Calculated properties

We ran r2SCAN and HSE06 on MnGa2TeS3 [P1, triclinic] and found that its ε_inf is 5.80, its ionic part of the relative permittivity is 3.09, its optical index n is 2.41, its double refraction is 0.063, its sub-gap reflectivity R is 0.171 and its electronic polarisability is 25.0 Å³ per formula unit.

When ScNbCo2Sb2 [Pmn21] is calculated with HSE06 hybrid DFT, the ε_inf is 16.4, the optical index n is 4.05, the double refraction is 0.012, the sub-gap reflectivity R is 0.365 and the electronic polarisability is 21.4 Å³ per formula unit.

When In2F3 [C2/m, monoclinic] is calculated with HSE06 hybrid DFT, the ε_inf is 4.04, the optical index n is 2.01, the double refraction is 0.187, the sub-gap reflectivity R is 0.112 and the electronic polarisability is 10.8 Å³ per formula unit.

We ran r2SCAN and r2SCAN+rVV10 on AgBSe2 [C2/c, monoclinic] (remark: has imaginary modes) and found that its ε_inf is 7.73, its optical index n is 2.78, its double refraction is 0.372, its sub-gap reflectivity R is 0.222, its electronic polarisability is 13.0 Å³ per formula unit and its frequency of the highest polar LO mode is 615 1/cm.

When Sr2Ru3O8 [C2/m, monoclinic] is calculated with r2SCAN and HSE06, the ε_inf is 5.21, the ionic part of the relative permittivity is 7.15, the optical index n is 2.28, the double refraction is 0.643, the sub-gap reflectivity R is 0.153 and the electronic polarisability is 25.1 Å³ per formula unit.

We ran HSE06 hybrid DFT on LaMnCrO6 [P-31c, trigonal] and found that its ε_inf is 6.09, its optical index n is 2.47, its double refraction is 0.437, its sub-gap reflectivity R is 0.179 and its electronic polarisability is 16.5 Å³ per formula unit.

When vanadium(IV) carbonate [P2_1/c, monoclinic] is calculated with r2SCAN+U and HSE06, the ε_inf is 3.93, the ionic part of the relative permittivity is 10.7, the optical index n is 1.98, the double refraction is 0.390, the sub-gap reflectivity R is 0.109 and the electronic polarisability is 11.6 Å³ per formula unit.

We ran r2SCAN+U and HSE06 on CaFeSnF6 [P4_2nm, tetragonal] (remark: has imaginary modes) and found that its ε_inf is 2.50, its optical index n is 1.58, its double refraction is 0.021, its sub-gap reflectivity R is 0.051, its electronic polarisability is 11.3 Å³ per formula unit and its frequency of the highest polar LO mode is 512 1/cm.

We ran HSE06 hybrid DFT on Cu2Ga2Se3S [C2, monoclinic] and found that its ε_inf is 7.39, its optical index n is 2.72, its double refraction is 0.025, its sub-gap reflectivity R is 0.213 and its electronic polarisability is 27.2 Å³ per formula unit.

When La2ZrN2Se2 [I4/mmm] is calculated with r2SCAN meta-GGA (remark: has imaginary modes), the ε_inf is 8.97, the optical index n is 3.00, the double refraction is 0.082, the sub-gap reflectivity R is 0.249, the electronic polarisability is 24.7 Å³ per formula unit and the frequency of the highest polar LO mode is 615 1/cm.

We ran HSE06 hybrid DFT on MnVF5 [C2/c, monoclinic] and found that its ε_inf is 2.34, its optical index n is 1.53, its double refraction is 0.081, its sub-gap reflectivity R is 0.044 and its electronic polarisability is 6.86 Å³ per formula unit.

In the lab, MgGeO3 (phase not stated) shows a refractive index of 1.755 (at 589 nm, middle principal value). We ran r2SCAN and r2SCAN+rVV10 on MgGeO3 [P21/m] and found that its ε_inf is 2.96, its ionic part of the relative permittivity is 3.77, its optical index n is 1.72, its double refraction is 0.086, its sub-gap reflectivity R is 0.070 and its electronic polarisability is 5.59 Å³ per formula unit.

When CuAu-ordered InGaP2 [P-4m2, tetragonal] is calculated with r2SCAN meta-GGA, the ε_inf is 9.66, the ionic part of the relative permittivity is 2.62, the optical index n is 3.11, the double refraction is 0.014, the sub-gap reflectivity R is 0.263 and the electronic polarisability is 16.2 Å³ per formula unit.

When GaNbF6 [P312, trigonal] is calculated with r2SCAN meta-GGA (remark: has imaginary modes), the ε_inf is 2.54, the optical index n is 1.59, the double refraction is 0.068, the sub-gap reflectivity R is 0.052, the electronic polarisability is 11.4 Å³ per formula unit and the frequency of the highest polar LO mode is 697 1/cm.

We ran r2SCAN meta-GGA on Ti3SnO7 [P2_1/m, monoclinic] (remark: has imaginary modes) and found that its ε_inf is 6.27, its optical index n is 2.50, its double refraction is 0.098, its sub-gap reflectivity R is 0.184, its electronic polarisability is 20.1 Å³ per formula unit and its frequency of the highest polar LO mode is 926 1/cm.

In experiments on KMgF3 (Pm-3m), the electronic permittivity is 1.85 (single crystal, infrared reflectivity at room temperature) and the refractive index is 1.404 (powder, at 589 nm, grain immersion). We ran HSE06 hybrid DFT on perovskite potassium trifluoromagnesate [Pm-3m, cubic] and found that its ε_inf is 1.99, its optical index n is 1.41, its double refraction is 0.000, its sub-gap reflectivity R is 0.029 and its electronic polarisability is 3.74 Å³ per formula unit.

When Y3Si6N11 [P4bm] is calculated with HSE06 hybrid DFT, the ε_inf is 4.62, the optical index n is 2.15, the double refraction is 0.042, the sub-gap reflectivity R is 0.133 and the electronic polarisability is 31.0 Å³ per formula unit.

When Sm3AlO6 [Cmc2_1, orthorhombic] is calculated with r2SCAN meta-GGA, the ε_inf is 3.82, the lowest zone-centre optical mode frequency is 74 1/cm, the frequency of the highest optical mode at the Γ point (LO–TO splitting included) is 779 1/cm and the mean polar phonon frequency is 227 1/cm.

When SnSe2 (CdI2 type, P-3m1) is measured, the size of the birefringence is 0.38 (single crystal, at 1000 nm). When SnSe2 (P-3m1) is measured, the electronic permittivity is 9.4 (along c, infrared reflectivity) and the refractive index is 2.88 (at 589 nm, least principal value). We ran r2SCAN and r2SCAN+rVV10 on stannic selenide [I-42d, tetragonal] and found that its ε_inf is 6.97, its ionic part of the relative permittivity is 4.14, its optical index n is 2.64, its double refraction is 0.137, its sub-gap reflectivity R is 0.203 and its electronic polarisability is 14.5 Å³ per formula unit.

When CuCo4InSe8 [F-43m, cubic] is calculated with HSE06 hybrid DFT, the ε_inf is 12.1, the optical index n is 3.48, the double refraction is 0.000, the sub-gap reflectivity R is 0.307 and the electronic polarisability is 50.1 Å³ per formula unit.

We ran HSE06 hybrid DFT on Ba3Sr3As4P2 [P-62m, hexagonal] and found that its ε_inf is 7.16, its optical index n is 2.68, its double refraction is 0.593, its sub-gap reflectivity R is 0.208 and its electronic polarisability is 62.2 Å³ per formula unit.

We ran HSE06 hybrid DFT on CaBi(BO3)2 [R-3, rhombohedral] and found that its ε_inf is 4.25, its optical index n is 2.06, its double refraction is 0.358, its sub-gap reflectivity R is 0.120 and its electronic polarisability is 15.1 Å³ per formula unit.

When Fe4O(PO4)2 [P2_1/c, monoclinic] is calculated with HSE06 hybrid DFT, the ε_inf is 3.28, the optical index n is 1.81, the double refraction is 0.009, the sub-gap reflectivity R is 0.083 and the electronic polarisability is 17.4 Å³ per formula unit.

We ran HSE06 hybrid DFT on AgCo(SeO4)2 [C2/m, monoclinic] and found that its ε_inf is 4.41, its optical index n is 2.10, its double refraction is 0.325, its sub-gap reflectivity R is 0.126 and its electronic polarisability is 20.2 Å³ per formula unit.